Formula	Space group	Case	Theory	Remark	Result	experiment
BrCdHO	P6_3mc	-	PBEsol	without LO-TO splitting	highest phonon wavenumber at q = 0 (without LO–TO splitting) 3544 cm-1	-
Se5Ti3	P-1	-	r²SCAN	-	Ti 3d orbital occupancy per atom 2.7; mean energy of the filled titanium 3d states measured from the Fermi level -2.89 eV; Se 4p orbital occupancy per atom 4.5; mean energy of the filled selenium 4p states measured from the Fermi level -3.57 eV	-
AgCuSi	P-6m2	-	HSE06	-	atomic volume 14.9 Å³ per atom	-
ReO3-type F3Sc	-	Zr_Sc, in the growth regime where the defect forms most readily	r²SCAN with HSE06 band edges	-	energy of formation for net charge +1 with the electron chemical potential at the VBM -6.78 eV; energy of formation for net charge 0 with the electron chemical potential at the VBM 0.90 eV	-
CaF2-type NiSi2	-	-	PBEsol	-	atomic volume 13.0 Å³ per atom	volume = 13.17 Å³/atom (diffraction)
C10H20O4	P-1	-	r²SCAN+rVV10 shifted to the HSE06 gap	-	refractive index n at 57° from [010] (λ = 589 nm) 1.57; 589 nm refractive index along an indicatrix axis inclined at 41° to a 1.58; refractive index at 589 nm at 44° to the c axis 1.59	-
Pd4Pt3Zn	C2/m	-	r²SCAN	-	density of electronic states at εF 1.33 per eV per atom	-
GdLuCu2Ge2	P3m1	-	r²SCAN	-	magnetic moment 0.00 μB per atom	-
HfP2S6	Fdd2	holes	HSE06 with spin–orbit coupling	-	thermoelectric power (TEP) at 600 K with doping of 1e+18 per cubic centimetre 729 μV/K; thermoelectric power (TEP) at 600 K with doping of 1e+19 per cubic centimetre 530 μV/K; thermoelectric power (TEP) at 600 K with doping of 1e+20 per cubic centimetre 332 μV/K; thermoelectric power (TEP) at 600 K with doping of 1e+21 per cubic centimetre 132 μV/K	-
AlBSb2	R3m	-	MS2	-	calculated minimum vertical band gap 0.165 eV	-
CdLa2Rh3	R-3m	at the lattice parameters of La2Rh3Zn	r²SCAN	-	compression modulus 148 GPa	-
GaLa	Cmcm	-	r²SCAN	-	atomic volume 25.4 Å³ per atom	-
Ba2CdS3	Pnma	-	r²SCAN+rVV10	-	mass per unit volume 4.79 g/cc; energy above the lowest-energy combination of other phases -28 meV atom⁻¹; crystal binding energy relative to isolated atoms 4.42 eV per atom	-
GeO4Sr2	Fddd	N_O, in the growth regime where the defect forms most readily	r²SCAN with HSE06 band edges	-	energy of defect formation with the Fermi level at the gap centre 2.64 eV	-
GeNiPt2	Fmmm	-	r²SCAN with spin–orbit coupling	The undoped crystal's own electrons and holes change the coefficient by 10 μV/K or more up to 10²¹ per cm³ at 300 K, up to 10²¹ at 600 K and up to 10²¹ at 900 K, and the second set's often at heavier doping and lower temperature too. Those values, of which some even have their sign reversed, hang on the overlap, and on giving electrons and holes the same relaxation time. HSE06 gives these bands no gap	undoped thermopower at room temperature with ∇T along c 36 μV/K; undoped thermopower at 600 K with ∇T along c 44 μV/K; undoped thermopower at 900 K with ∇T along c 19 μV/K	-
BaN8OSi6	Imm2	-	r²SCAN	-	average on-site force constant of Ba 57 N/m; average on-site force constant of Si 603 N/m; average on-site force constant of O 412 N/m; average on-site force constant of N 433 N/m	-
BiBr6Cs2Hg	Fm-3m	-	r²SCAN+rVV10	-	ωp (E ∥ a) 2.49 eV; plasma energy along the b direction 2.49 eV; c-axis plasma energy ħω_p 2.49 eV; ωp (maximum over directions) 2.49 eV	-
CrMgO3	P-1	-	r²SCAN+U	-	elastic constant C44 81.2 GPa; elastic constant C55 92.8 GPa; elastic constant C66 110 GPa; elastic constant C14 -1.6 GPa; elastic constant C15 1.5 GPa; elastic constant C16 -10.8 GPa	-
CrSSe	P6_3mc	for T = 600 K	r²SCAN+rVV10	-	κL,a 21 W m-1 K-1; b-axis lattice thermal conductivity 21 W m-1 K-1; lattice thermal conductivity along the c axis 1.1 W m-1 K-1	-
EuBiW2O9	Pnma	-	r²SCAN	-	magnetic moment 0.46 μB per atom	-
NbPd12Sn3	P4/mmm	-	r²SCAN	-	free-carrier plasma energy without interband screening 2.19 eV; smallest eigenvalue of the unscreened plasma frequency tensor 1.25 eV; Q_LSP (−ε′/ε″) at 633 nm 0.12; opaque-surface solar absorptance α_sol 37 %; light transmittance τv of a 10 nm layer 14 %; bandwidth of hyperbolic dispersion 0.00 eV	-
Pt3Nb2S8	P-3m1	-	PET-MAD-S 1.6+D3(BJ) (machine-learned potential)	without LO-TO splitting	highest phonon wavenumber at q = 0 (without LO–TO splitting) 487 cm-1	-
Ba3BiIn	C2/m	-	r²SCAN+rVV10	-	average interband dielectric loss factor ε″ over the 800–2500 nm band 15	-
Al3Ni2Sc	P6_3/mmc	Zn_Ni, substitution level 1/16	AM05	doubtful: it includes the strain energy of another functional's geometry	ΔE_sub 1.19 eV	-